At the r2SCAN level, LaFe5As3 in Cmcm shows a local magnetic moment on La of -0.06 Bohr magnetons.
At the HSE06 level, HfNb5Pd2 in Immm (-1% biaxial strain in the (100) plane) shows a DOS near EF (about ±0.2 eV) of 0.775 states/eV per atom, a total energy per atom referenced to zero strain of 1.130 meV/atom and a half-trace of the in-plane stress tensor (compression negative) of -0.841 GPa.
According to r2SCAN, ZnBeSe2 in I-42d has a ρ_calc of 4.88 g/cm³, a formation energy with respect to competing phases of 10 meV/atom and a cohesive energy of 3.47 eV per atom.
At the r2SCAN level, CaIn2 in P63/mmc (+1.5% equibiaxial strain in (11-20)) shows an out-of-plane strain ε⊥ for the (11-20) orientation of -0.843 %.
According to r2SCAN, La6Au5Ge in Immm has a La 5d projected DOS at the Fermi level (states/eV per La atom) of 1.01, a La 4f projected DOS at the Fermi level (states/eV per La atom) of 0.11, an Au 5d projected DOS at the Fermi level (states/eV per Au atom) of 0.080, a Ge 4s projected DOS at the Fermi level (states/eV per Ge atom) of 0.025 and a Ge 4p projected DOS at the Fermi level (states/eV per Ge atom) of 0.30.
At the r²SCAN+rVV10 level, Na3InPu3Se8 in R-3m shows a spin polarization of the current of 100 %.
According to dielectric-dependent PBE0, Hf0.6Zr0.4O2 on top of 1L-MoS2 (remark: a learned potential made the glass; this method failed its lab check) has a theoretical insulator band gap of 5.797 eV.
At the HSE06 level, the cubic cadmium selenide (100)/cubic cadmium sulfide (100) heterojunction, coincidence cell 2 (remark: this method missed its lab check) shows a conduction band step from the substrate to the film of -0.14 eV.
According to r2SCAN, MnPdZnGa in F-43m has a plasma energy ħω_p of 6.64 eV, a vF,rms of 8.41 ×10⁵ m/s, an interconnect figure of merit ρλ of 10.5 ×10⁻¹⁶ Ω m² and a spin polarization of the current of 64 %.
According to r2SCAN, La6IrO12 in R-3 has a net spin moment of 0.00 μB per atom.
At the PET-OMat-S (machine-learned potential) level, CsMgAuS2 in Cmme shows a lowest zone-centre optic mode frequency (negative when imaginary) of 19.57 cm^-1.
At the r²SCAN+U and HSE06 level, tetragonal Pr2NiO4 in I4/mmm shows a max. polar LO freq. of 743 cm^-1.
At the r2SCAN level, K2B6H6 in Fm-3m shows a B–H nearest-neighbor distance of 1.20 Å and a K–H nearest-neighbor distance of 3.11 Å.
At the r2SCAN level, Zn2Al2S5 in P21 shows a mean force-constant self-term for Zn of 110 N/m, a mean force-constant self-term for Al of 209 N/m and a mean force-constant self-term for S of 160 N/m.
At the r2SCAN level, EuNi5P3 in Cmcm shows a logarithmic volume derivative of the magnetic moment of 0.01 and a hydrostatic bulk modulus of 163 GPa.
At the r2SCAN level, Mg2AuGa in P4/mmm (remark: metallic, and in good metals electrons carry most of the heat) shows a B/G of 3.06, a longitudinal sound velocity vL of 3.72 km s⁻¹, a transverse wave speed cT of 1.78 km s⁻¹, a mean sound speed of 2.00 km s⁻¹, a θ_Debye of 227 K and a κ_min of 0.59 W/m-K.
At the optB88-vdW level, La2NiZn in Fm-3m (on the lattice of Y2NiZn) shows a theoretical band gap of 0.00 eV.
According to GW (G0W0 from r²SCAN), BaNi2Sn2O7 in I4/mmm has a theoretical lowest direct bandgap of 2.55 eV, a theoretical band gap including spin-orbit coupling of 2.46 eV, a quasiparticle renormalization factor Z at the VBM of 0.70 and a Z(CBM) of 0.82.
At the r2SCAN level, ZrTiNbAu in P4mm shows a lowest zone-centre optic mode frequency (negative when imaginary) of 103.5 cm^-1.
According to r²SCAN+SOC, ScCo4Pd in F-43m has a spin magnetization of 1.01 T.
According to r²SCAN+SOC, RbSb2 in C2/m (remark: The undoped crystal's own electrons and holes change the coefficient by 10 μV/K or more up to 10¹⁸ per cm³ at 600 K and up to 10¹⁹ at 900 K, and the second set's often at heavier doping and lower temperature too. Those values, of which some even have their sign reversed, hang on the gap, and on giving electrons and holes the same relaxation time. r2SCAN usually makes a gap too narrow. HSE06 gives these bands a gap of 0.83 eV) has an intrinsic σ/τ at 300 K of 1.2e-05 ×10¹⁸ per Ω m s, an intrinsic σ/τ at 600 K of 0.014 ×10¹⁸ per Ω m s and an intrinsic σ/τ at 900 K of 0.20 ×10¹⁸ per Ω m s.
At the r²SCAN+rVV10 level, TiTe2 in P63mc shows a DOS at EF with SOC of 0.48 per eV per atom.
At the r²SCAN+rVV10 level, the cubic sodium fluoride (100)/α-CdP2(010) interface shows a W_sep of 0.234 J/m2, a shortest interfacial contact distance of 2.38 Å and an interface dipole Δ of -1.22 eV.
At the r2SCAN level, NiGe in P6/mmm shows a bulk elastic modulus of 152 GPa.
At the r2SCAN level, ZrV4Mo5 in P4/mmm shows an unscreened Drude plasma frequency ħω_p of 6.19 eV, a minimum unscreened plasma energy over polarizations of 4.54 eV, an energy of the lowest-lying plasmon of 11.10 eV, a plasmonic quality factor −ε1/ε2 at 633 nm of 0.16, a solar absorptance αs (opaque) of 32 % and a visible light transmittance of a 10 nm film of 15 %.
According to r²SCAN+D3(BJ), InS in C2/m has a theoretical band gap of 1.18 eV. When InS (orthorhombic, Pnnm) is measured, the band gap is 2.11 eV (single crystal, 10 K, optical absorption).
At the r²SCAN with HSE06's shift level, glassy As0.35Se0.35Ge0.3 (remark: a learned potential made the glass) shows a refractive index at a wavelength of 1550 nm of 3.665.
At the r²SCAN+rVV10 level, C28H28P6 in P-1 shows a C 2p PDOS per atom integrated over occupied states of 3.1, a normalized first moment of the occupied C 2p projected density of states about the VBM of -5.14 eV, a H 1s PDOS per atom integrated over occupied states of 0.7, a normalized first moment of the occupied H 1s projected density of states about the VBM of -5.71 eV, a P 3p PDOS per atom integrated over occupied states of 3.2 and a normalized first moment of the occupied P 3p projected density of states about the VBM of -2.85 eV.
At the r2SCAN level, Cs4SeCl2 in Cmmm shows a bulk elastic modulus of 7 GPa.
According to HSE06, an Al atom occupying a Zn lattice site in MgCd2ZnO4 in Imma (remark: further charges may be stable) has a trap level Et − Ev (0/+) of 1.92 eV and a donor ionization energy (0/+) of 0.00 eV.
According to HSE06, Li5TaO5 in C2/m (temperature: 300, grain: 20) has a largest principal value of the lattice thermal conductivity tensor at 300 K (HSE06, phonon BTE) of 6.33 W/m-K, a mean lattice contribution to the thermal conductivity at 300 K with all elements monoisotopic (Boltzmann equation, HSE06) of 4.35 W/m-K, a proportion of heat-carrying phonon scattering due to 4-phonon interactions at 300 K (Peierls-Boltzmann equation, HSE06 hybrid functional) of 16.1 %, a phonon mean free path at which the normalized cumulative κL reaches 0.5 (BTE with HSE06, T = 300 K) of 15.5 nm, a κL along a at 300 K (HSE06, BTE) of 3.32 W/m-K and a κ_lat along the b axis at 300 K from the phonon Boltzmann equation in HSE06 of 6.33 W/m-K.
At the r²SCAN+rVV10 with HSE06 band edges level, the rhombohedral RbErO2(10-14)/orthorhombic tantalum(V) nitride (001) heterojunction (remark: 4f levels left out) shows a valence band step from the substrate to the film of -2.12 eV and a conduction band step from the substrate to the film of 0.737 eV.